Within PET-MAD-S 1.6 (machine-learned potential), KZnSb (P6̄m2) is found to have an atomic volume of 31.3 Å³/atom. In experiments on KZnSb (P63/mmc), the volume is 31.24 Å³/atom (diffraction).
Zr₄SiN₅ (R3̄m) (at 4 gigapascals) was studied in DFT (r2SCAN), where its atomic volume equals 11.1 Å³/atom.
C₁₂H₁₈N₄O₆ (P2₁/c) was studied in r2SCAN+rVV10, where its atomic volume equals 9.0 Å³/atom.
LiZnP (P4/nmm) was studied in DFT (r2SCAN), where its atomic volume equals 15.9 Å³/atom. In the lab, LiZnP (F-43m) shows a volume of 16.08 Å³/atom (diffraction).
Ba₂Sr₅Ca₅ (C2/m) was studied in DFT (r2SCAN), where its atomic volume equals 52.3 Å³/atom.
SnGeSi₄ (Cm) was studied in DFT (r2SCAN), where its atomic volume equals 22.6 Å³/atom.
ST12 germanium was studied in hybrid DFT (HSE06), where its atomic volume equals 20.8 Å³/atom. As measured, it has a volume of 20.45 Å³/atom (diffraction).
WSeTe (C2/m) (ordered, space group C2/m, 65% unlike pairs) was studied in PET-OMAD-S+D3(BJ) (machine-learned potential), where its atomic volume equals 21.1 Å³/atom.
Li₂Pd₂Zn (I4/mmm) was studied in DFT (r2SCAN), where its atomic volume equals 14.2 Å³/atom.
Within r2SCAN+rVV10, C₁₄H₁₄N₈NiO₂ (P2₁/c) is found to have an atomic volume of 9.4 Å³/atom.
Sn₂SeSO₁₀ (C2) (at 4.5 gigapascals) was studied in DFT (PBEsol), where its atomic volume equals 12.9 Å³/atom.
Within r2SCAN+rVV10, La₂YTe₃ (Immm) is found to have an atomic volume of 32.1 Å³/atom.